First-principles data

At the r2SCAN meta-GGA level, a HfGa<sub>3</sub>/GaN (0001) Schottky junction shows an interface energy of 1.12 J/m².
According to r2SCAN meta-GGA, SrPdTeO<sub>6</sub> [P312, No. 149] has a shear modulus of 48.3 GPa, a Young's modulus of 126 GPa, a Poisson ratio of 0.30, a density of 5.47 g/cm³, a hydrostatic bulk modulus of 97.4 GPa and a universal anisotropy index of 0.73.
According to r2SCAN meta-GGA, Hf<sub>4</sub>TaZn<sub>3</sub> [P4/mmm, No. 123] has a bulk modulus of 129 GPa.
According to r2SCAN meta-GGA, BaSrNb<sub>2</sub>O<sub>6</sub> [Fm-3m, No. 225] has a lattice constant a of 8.139 Å, a density of 6.244 g/cm³, a mean distance to the nearest neighbour of 2.203 Å, a shortest distance from Ba to its first shell of neighbours of 2.877 Å and a longest distance from Ba to its first shell of neighbours of 2.877 Å.
At the r2SCAN+rVV10 shifted to the HSE06 gap level, C8H12N6O6 [P21/c] shows a refractive index at 589 nm (along a) of 0.96, a refractive index at 589 nm (along b) of 5.84 and a refractive index at 589 nm (perpendicular to the ab plane) of 7.17.
At the HSE06 hybrid DFT level, CoSb<sub>3</sub>(PO<sub>4</sub>)<sub>6</sub> [P1, No. 1] shows a calculated least direct gap of 3.48 eV and a calculated band gap with spin-orbit coupling of 3.46 eV.
According to r2SCAN, intrinsic part, bands filled at 300 K, Th<sub>3</sub>IrTe<sub>2</sub> [C2/m, No. 12] has a spin Hall conductivity in r2SCAN with the spin along its own flow of 202 ħ/e S/cm and a spin Hall conductivity in r2SCAN of -280 ħ/e S/cm.
According to PBEsol+DMFT, RhCo3Ag3Cu [P-4m2] (-2.25% biaxial strain in the (110) plane) has a largest lasting moment of a d shell in the paramagnet of 1.663 μB and a largest instantaneous moment of a d shell of 1.874 μB.
According to r2SCAN meta-GGA, Ti<sub>3</sub>Mo [Fm-3m, No. 225] has a site moments (Mo) of -0.51 μB.
At the r2SCAN+D4 level, K<sub>3</sub>GdF<sub>6</sub> [P2<sub>1</sub>/c, No. 14] shows a calculated least direct gap of 6.47 eV.
According to r2SCAN meta-GGA, Ce<sub>2</sub>PaO<sub>6</sub> [Immm, No. 71] has an electrons per atom (filled shells, Pa 5f) of 1.5, a band centre from the Fermi level (filled shells, Pa 5f) of -4.04 eV, an electrons per atom (filled shells, O 2p) of 4.6 and a band centre from the Fermi level (filled shells, O 2p) of -4.32 eV.
According to r2SCAN+rVV10 with HSE06 band edges, antisite antimony on the aluminum sublattice in GaAlSb<sub>2</sub> [R3m, No. 160] (under the most favorable growth conditions for the defect) has a formation energy with Fermi level at valence band top (charge +2) of 0.56 eV, a formation energy with Fermi level at valence band top (charge +1) of 1.02 eV, a formation energy with Fermi level at valence band top (charge 0) of 1.89 eV, a formation energy with Fermi level at valence band top (charge -1) of 3.18 eV and a formation energy with Fermi level at valence band top (charge -2) of 4.44 eV.
At the r2SCAN with HSE06 band edges level, Cu on Y's site in delafossite YCuO2 [R-3m] (remark: further charges may be stable) shows a relaxation energy (electron capture at charge -1) of 0.80 eV, a mean phonon energy (electron capture at charge -1) of 49 meV and a lower bound on the Huang Rhys factor (electron capture at charge -1) of 16.4.
According to CHGNet 0.3.0+D3(BJ) (machine-learned potential), a two-dimensional structure of Ga<sub>2</sub>TeS [P-3m1, No. 164] (layer number N = 1) has a cleavage energy of 0.41 J/m².
According to r2SCAN+rVV10, the tetragonal Ti<sub>3</sub>Ge (100)/ferroelectric orthorhombic HfO<sub>2</sub> (100) interface (remark: this method failed a lab check: work of separation) has a work of separation of 2.61 J/m².
In the lab, Nb2CS2 (R-3m) shows a volume of 15.76 Å³/atom (diffraction). At the r2SCAN+rVV10 level, 3R-Nb<sub>2</sub>CS<sub>2</sub> shows a volume of 16.0 Å³ per atom.
According to derived from HSE06, and from the study of self-trapping (r2SCAN+rVV10, with the carrier's self-interaction removed), with any spin-orbit correction, S4O11 [P21] has a calculated band gap, with any spin-orbit shift, less the depth of the self-trapped hole's level of 1.91 eV.
At the r2SCAN meta-GGA level, LiCaN [Pnma] shows an electron Frohlich coupling of 0.889, an electron polaron binding of 58 meV, an electron polaron mass of 0.38 m_e, a hole Frohlich coupling of 2.69, a hole polaron binding of 181 meV and a hole polaron mass of 5.0 m_e.
At the r2SCAN+rVV10 level, K<sub>2</sub>TlBiCl<sub>6</sub> [R3, No. 146] shows an energy above hull of 52 meV/atom, a cohesive energy of 3.12 eV/atom, a density of 3.52 g/cm³ and a formation energy with spin-orbit coupling of -1.597 eV/atom.
At the r2SCAN meta-GGA level, TlHoF<sub>6</sub> [R-3, No. 148] shows a volume of 19.0 Å³ per atom.
At the r2SCAN meta-GGA level, Y<sub>2</sub>RhPt [Fm-3m, No. 225] shows a nearest neighbours (Y–Pt) of 2.99 Å and a nearest neighbours (Y–Rh) of 2.99 Å.
At the r2SCAN+U level, YCrF<sub>7</sub> [P2<sub>1</sub>/c, No. 14] shows an energy above hull of 0.0 meV/atom and a density of 3.80 g/cm³.
According to r2SCAN meta-GGA, KCu7S4 [P1] has a hole mass (at 15° from a) of 0.73 m_e, a hole mass (at 18° from [11−1]) of 0.94 m_e and a hole mass (at 18° from [1−1−1]) of 5.2 m_e.
According to r2SCAN+rVV10, the rock-salt NbN (100)/hexagonal LaZn<sub>5</sub> (11-21) interface has a work of separation of 1.69 J/m², a shortest distance across of 2.11 Å and a contact potential of -0.76 eV.